Measurements on HgIn2Te4 (I-4) find a volume of 33.81 Å³/atom (diffraction). Within r²SCAN+rVV10, defect stannite HgIn2Te4 is found to have a volume of 35.0 Å³ per atom.
In the lab, C2Cl2N2 (Pmmn) shows a volume of 21.63 Å³/atom (diffraction). C2Cl2N2 [Immm, No. 71] was studied in r²SCAN+D4, where its volume equals 22.7 Å³ per atom.
Ca3Ag7Ga2 [R-3m] was studied in r2SCAN, where its volume equals 20.9 Å³ per atom.
GdIS [Pmmn, No. 59] was studied in PBE, where its volume equals 39.9 Å³ per atom.